r2SCAN predicts that triclinic LaNbO$_{6}$Te (P-1) has a strongest infrared line of 479 cm-1, a strongest infrared line's intensity of 1497 km/mol, a total infrared intensity of 10140 km/mol and a highest polar longitudinal frequency of 946 cm-1.

r2SCAN gives CaLaAu4Zn2 (P4/mmm) a quadrupole coupling size (La) of 2.44 MHz and a highest NQR line (La) of 0.522 MHz.

r2SCAN+rVV10 gives KSmS2 (R-3m) (at 300 K) a median speed (heat carriers along the best direction) of 1.8 km/s and a median lifetime (heat carriers along the best direction) of 9.4 ps.

r2SCAN gives orthorhombic NiTaP$_{2}$ (Pnma) a unscreened plasma energy of free electrons of 2.86 eV, a least unscreened plasma energy over polarisations of 2.37 eV, a lowest plasmon of 22.11 eV, a sunlight absorbed by an opaque piece of 47 %, a daylight through a 10 nm film of 26 % and a width of hyperbolic range of 0.00 eV.

r2SCAN gives tetragonal Al$_{2}$GeSe (I-42d) a lattice thermal conductivity along a at 300 K by the Boltzmann equation in r2SCAN of 22.91 W/(m K), a lattice thermal conductivity along b at 300 K by the Boltzmann equation in r2SCAN of 22.91 W/(m K), a lattice thermal conductivity along c at 300 K by the Boltzmann equation in r2SCAN of 21.62 W/(m K), a free path beyond which half of the heat is carried at 300 K by the Boltzmann equation in r2SCAN of 226.8 nm, a mean lattice thermal conductivity with one isotope of each element at 300 K by the Boltzmann equation in r2SCAN of 23.91 W/(m K) and a share of the heat-carrying phonons' scattering that is by four-phonon collisions at 300 K by the Boltzmann equation in r2SCAN of 9.3 %.

r2SCAN predicts that the (11-20) surface of AlSiCN (P3m1) (ending in AlSiCN over AlSiCN) has an outer atoms move out from slab middle (Al) of -0.12 Å, an outer atoms move out from slab middle (Si) of -0.27 Å, an outer atoms move out from slab middle (C) of 0.02 Å and an outer atoms move out from slab middle (N) of -0.06 Å.

r2SCAN predicts that tetragonal SnTaLa (P4/nmm) has a volume of 26.5 Å³ per atom.

HSE06 gives monoclinic CoLi$_{2}$Cl$_{4}$ (P2/m) a sizes of the largest moments within atomic spheres (Co) of 2.69 μB. In experiments on CoLi2Cl4 (low temperature orthorhombic, Cmmm), the ordered moment is 2.19 μB (for Co, 3.5 K, neutron powder diffraction).